zinc-blende InSb in F-43m, at 6 GPa / PBEsol0 / calculated bandgap energy 1.5 eV [experimental value: InSb (sphalerite, F-43m) at ambient pressure: band gap 0.18 eV (at Γ)]
B1 BrLi / DFT-PBEsol / calculated bandgap energy 5.0 eV [experimental value: band gap 7.6 eV]
GdNaS4Si in #62 / DFT-HSE06 / calculated bandgap energy 3.2 eV
Ca2CrO6Sb in #146 / r2SCAN+U / calculated bandgap energy 3.3 eV